According to r2SCAN, HfAl2CaO6 (P4/mmm, No. 123) (on the lattice of SrAl2HfO6) has a mean distance to the nearest neighbour of 1.978 Å and a mean distance from the Ca site to its 12 nearest neighbours of 2.709 Å.
At the r2SCAN+U level, cobalt trifluoride (P-1, No. 2) shows a magnetic moment of 0.00 μB per atom.
Experimentally, CoRb2I4 (Sr2GeS4 type, P21/m) has a density of 4.02 g/cm³ (single crystal, measured density). At the r2SCAN+U+rVV10 level, CoRb2I4 (I-42m, No. 121) shows a density of 4.22 g/cm³ and an energy above competing phases of 34 meV/atom.
At the r2SCAN+rVV10 level, KPdBr4F (P4/mcc) shows a density of 4.24 g/cm³, a cohesive energy of 2.65 eV/atom and a states at Fermi level of 0.69 per eV per atom.
At the HSE06 level, MoThCs2O6 (Fm-3m, No. 225) shows a theoretical least direct gap of 3.14 eV.
At the r2SCAN level, Cd5Se4I2 (P-4m2) shows a density-of-states mass of the electrons of 0.17 mₑ, an electron mass in the lightest direction of 0.16 mₑ, an electron mass in the heaviest direction of 0.22 mₑ, an electrons' distance to the next band at their edge of 1.30 eV, a density-of-states mass of the holes of 2.29 mₑ and a hole mass in the lightest direction of 1.06 mₑ.
At the PBE level, Ta2NbVO10 (Pm) (+2% biaxial strain in the (100) plane, other dimensions held) shows a hole mass (harmonic mean over directions) of 3.152 m_e, an energy relative to the unstrained cell of 14.18 meV/atom and a mean in-plane stress, positive in tension of 8.246 GPa.
As measured, LiMnO2 (Pmmn) has a formation enthalpy of -839.4 kJ/mol (powder, 300 K). At the PBEsol level, LiMnO2 (P21/c) shows a formation energy of -1.88 eV per atom.
According to MACE-MPA-0+D3(BJ) (machine-learned potential), a nanosheet of ordered GaSe0.5S0.5 (R3m, No. 160) (2 layers) has a cleavage energy of 0.33 J/m².
At the r2SCAN level, ScNaB2O5 (P21/c, No. 14) shows a density of 2.86 g/cm³, an energy above competing phases of -16 meV/atom and a cohesive energy of 6.44 eV/atom.
At the r2SCAN+rVV10 level, FeMnOF5 (P1, No. 1) shows a formation energy of -2.50 eV per atom.
Experiment gives MgSiO3 (R-3) a C44 of 106 GPa (ilmenite, single crystal), a Poisson's ratio of 0.24 (akimotoite), a longitudinal speed of sound of 10.1 km/s (ilmenite, 298 K, isotropic average from elastic moduli), a transverse speed of sound of 5.89 km/s (akimotoite) and a Debye temperature of 943 K (ilmenite, 298 K, from elastic constants, from room-temperature elastic moduli). At the PET-OMAD-S (machine-learned potential) level, akimotoite (magnesium metasilicate) shows an elastic constant C44 of 103.2 GPa, a highest zone-centre vibration of the computed cell of 774.0 cm⁻¹, a Poisson's ratio (Hill average) of 0.238, a longitudinal speed of sound in a polycrystal of 9.815 km/s, a transverse speed of sound in a polycrystal of 5.753 km/s and an elastic Debye temperature of 918.2 K.